DFT results

| Compound | Space group | System | experiment | Method | Remark | Result |
|---|---|---|---|---|---|---|
| PuPd₆Hg | P4/mmm | - | - | r2SCAN | - | resistivity times mean free path along worst axis 30.9 ×10⁻¹⁶ Ω m² |
| RbCaTmBr6 | P-31c | - | - | r²SCAN+rVV10 | - | electron density of states mass 8.2 m_e; effective density of conduction states at 300 K 5.9e+20 per cm³; distance to the next conduction band 0.00 eV; hole mass 4.9 m_e; hole density of states mass 10 m_e; effective density of valence states at 300 K 8.3e+20 per cm³ |
| CuAl₂Cr₃Se₈ | R3m | for T = 600 K | - | r2SCAN | - | lattice thermal conductivity 4.1 W/(m K); isotopically pure lattice thermal conductivity 4.1 W/(m K); lattice thermal conductivity in 100 nm grains 2.5 W/(m K); lattice thermal diffusivity 2.1 mm²/s; isochoric heat capacity 1.97 MJ/(m³ K); heat capacity weighted anharmonic linewidth percent of frequency 2.2 |
| ScPt₂Au | I4̄m2 | - | - | r2SCAN | - | mean interband ε2 from 800 to 2500 nm 23 |
| MoPt2-type VPt₂ | - | ε_biax = +2% in the (001) plane | unstrained VPt2 (Immm): volume = 14.39 Å³/atom (diffraction) | PBEsol | - | volume 14.5 Å³ per atom |
| CdHg₃ZnTe₅ (112̄0) | R3m | 9.1 Å thick layer | - | BEEF-vdW | - | computed band gap 0.96 eV |
| SrCa2V2O8 | R-3 | - | - | r2SCAN | - | bulk over shear modulus 2.31; longitudinal sound speed 6.33 km/s; transverse sound speed 3.32 km/s; mean sound speed 3.71 km/s; Debye temperature 469 K; minimum lattice thermal conductivity 1.3 W/(m K) |
| Ti₆TaAl₅ | Cmmm | - | - | r2SCAN | - | energy of formation -0.35 eV per atom |
| Mg13Co | C2/m | (100) surface, ending in Mg over 2 Mg | - | r2SCAN | - | moment within spheres of topmost atoms (Co) 1.71 μB |
| CdZn₂O₃ | Cmc2₁ | - | - | PBEsol | - | computed band gap 0.19 eV |
| Rb₂AuBr₃Cl | Amm2 | - | - | HSE06 | without LO-TO splitting | top optical phonon 234 cm⁻¹ |
| Cu₂RuO₆ | P321 | - | - | r2SCAN | - | density 6.11 g/cm³; energy above competing phases 110 meV/atom; cohesive energy 4.11 eV/atom; states at Fermi level 0.40 per eV per atom |
| CSe₂ | P3̄m1 | - | - | HSE06 | doubtful: it includes the strain energy of another functional's geometry | energy of formation 1.61 eV per atom |
| Ba2CrO5 | C2/m | (20-1) surface, ending in 2 O over Cr | - | r2SCAN | - | outer atoms move out from slab middle (O) -0.34 Å |
| Fm-3m Pt(111) on P63/mmc Ti2InN(0001) | - | - | - | r²SCAN+rVV10 | - | work of separation 6.27 J/m²; shortest distance across 2.42 Å; contact potential 0.919 eV |
| C₈H₈O₂ | P2₁/c | O vacancy, defect on 4e at 0.11, 0.05, 0.87, at the chemical potentials of the phases the host would decompose to | - | r²SCAN+rVV10 with HSE06 band edges | Its formation energy is below zero at every Fermi level, so either the crystal takes up this defect in bulk, or a competing phase that would limit it isn't listed | formation energy with Fermi level in mid gap -0.12 eV |